When PbNpZrO6 (space group P-31c) is calculated with HSE06, the calculated minimum vertical gap between the valence and conduction bands is 2.96 eV.
When Cd2SnPbGe2P2As2 (space group P1) (-0.8% biaxial strain in the (100) plane) is calculated with PBEsol, the lowest zone-centre optic mode frequency (negative when imaginary) is 29.18 cm⁻¹.
We ran r2SCAN+rVV10 shifted to the HSE06 gap on Tl2TcBr4Cl2 (space group C2/m) and found that its refractive index n at 51° from [100] (λ = 589 nm) is 2.43, its b-axis refractive index at 589 nm is 2.50 and its n at 589 nm along the indicatrix axis 14° from the crystallographic c axis is 2.53.
When Pd7In (space group I4/mmm) is calculated with r2SCAN, the absorption cross section per unit volume of a small sphere in water from 400 to 700 nm is 17 μm²/μm³ and the absorption cross section per unit volume of a small sphere in water from 700 to 1350 nm is 3.6 μm²/μm³.
When La3Co2Ni7 (space group R-3m) is calculated with r2SCAN, the average Bader charge of La is 1.22 e, the average Bader charge of Co is -0.12 e and the average Bader charge of Ni is -0.49 e.
When Nb4GaC3 (space group P63/mmc) is calculated with r2SCAN, the imaginary part of the interband dielectric function at 0.5 eV is 38, the imaginary part of the interband dielectric function at 0.75 eV is 17, the imaginary part of the interband dielectric function at 1 eV is 13, the imaginary part of the interband dielectric function at 1.25 eV is 21, the imaginary part of the interband dielectric function at 1.5 eV is 33 and the imaginary part of the interband dielectric function at 2 eV is 38.
When MgIn2S4 (magnesium thioindate) (space group Imma) is calculated with RPBE, the a-axis length is 7.797 Å, the cell parameter along the b axis is 7.733 Å and the c-axis lattice parameter is 10.929 Å.
We ran r2SCAN on CsNp2O7 (space group P2/m) and found that its calculated energy band gap is 0.12 eV.
We ran r2SCAN on Na4SnGe2S6 (space group C2) and found that its me* along b is 0.51 m_e, its electron effective mass at 15° from c* is 0.59 m_e and its me* at 15° from a is 2.1 m_e.
When FeCo2CuN (space group P4/mmm) is calculated with r2SCAN, the incompressibility is 200 GPa.
We ran r2SCAN, against HSE06's band edges on interstitial hydrogen (H_i) in LiCuZnTe2 (space group P-4m2) and found that its donor ionization energy is 1.07 eV, its acceptor ionization energy is 0.67 eV, its depth of the defect's deepest level from the nearer band edge is 0.67 eV and its E_f(H_i⁺, EF = E_VBM) is 1.26 eV.
When MgRuBi (space group P4/nmm) is calculated with r2SCAN, the magnesium electric field gradient (Vzz) is 0.35 ×10²¹ V/m², the magnesium electric field gradient (EFG) asymmetry parameter is 0.00, the magnitude of e²qQ/h at the Mg site is 1.66 MHz, the highest-frequency Mg NQR line is 0.499 MHz, the ruthenium electric field gradient (Vzz) is 1.76 ×10²¹ V/m² and the ruthenium electric field gradient (EFG) asymmetry parameter is 0.00.
When AgBeAs (space group P63/mmc) is calculated with PBEsol (remark: without LO-TO splitting), the highest optical phonon frequency at Γ is 586 cm⁻¹.
When Sc2Mg3Cu4 (space group P-3m1) is calculated with r2SCAN, the imaginary part of the interband dielectric function at 0.5 eV is 78, the imaginary part of the interband dielectric function at 0.75 eV is 40, the imaginary part of the interband dielectric function at 1 eV is 32, the imaginary part of the interband dielectric function at 1.25 eV is 21, the imaginary part of the interband dielectric function at 1.5 eV is 16 and the imaginary part of the interband dielectric function at 2 eV is 9.7.
When cubic Sc3InN(100) on a rhombohedral Bi2GeTe4(0001) substrate is calculated with r2SCAN+rVV10, the minimum atom–atom distance between film and substrate is 2.90 Å.
When Ni7Ir3Si4 (space group C2/m) is calculated with r2SCAN, the bandwidth of hyperbolic dispersion is 0.00 eV and the average interband ε₂ between 800 and 2500 nm is 39.
When Mn3FeN (space group Cmmm) is calculated with r2SCAN, the mean Bader basin volume V_Bader of Mn is 11.9 Å³, the mean Bader basin volume V_Bader of Fe is 15.3 Å³ and the mean Bader basin volume V_Bader of N is 9.5 Å³.
When holes in Ba5SrO6 (space group C2/m) is calculated with HSE06 with spin–orbit coupling, the highest power factor normalised by the relaxation time at room temperature is 31 ×10¹⁰ W/(m K² s), the highest power factor normalised by the relaxation time at 600 K is 56 ×10¹⁰ W/(m K² s) and the highest power factor normalised by the relaxation time at 900 K is 66 ×10¹⁰ W/(m K² s).
We ran revTPSS on TbB4 (space group P4/mbm) and found that its a-axis length is 7.078 Å and its c-axis lattice parameter is 4.001 Å. In experiments on TbB4 (P4/mbm), a = 7.119, c = 4.029 Å (tetragonal).
We ran HSE06 on TlGaTi4O10 (space group I4/m) and found that its calculated Eg (with SOC) is 3.55 eV.
We ran r2SCAN on Fe2Pd7Pt2 (space group P-1) and found that its log-log slope of magnetic moment versus volume is 0.18 and its bulk modulus B is 196 GPa.
When Rb2Mg7Mo12O32 (space group R-3m) is calculated with r2SCAN, the shear modulus μ is 60 GPa and the Young's modulus is 157 GPa.
When AgPt2Se3 (space group P-3m1) is calculated with r2SCAN, the per-axis rms displacement of Ag atoms from equilibrium at 298 K is 0.129 Å, the per-axis rms displacement of Pt atoms from equilibrium at 298 K is 0.097 Å and the per-axis rms displacement of Se atoms from equilibrium at 298 K is 0.106 Å.
When Ni3TeO6 (trinickel tellurate) (space group R3) is calculated with r2SCAN+U, the ΔE_hull is 0.0 meV per atom, the calculated density is 6.36 g/cm3 and the formation energy E_f calculated with spin–orbit coupling (SOC) is -1.256 eV/atom. When Ni3TeO6 (R3) is measured, the formation enthalpy is -1265 kJ/mol, or -1.311 eV/atom (powder, 298 K, transpiration vapour pressure).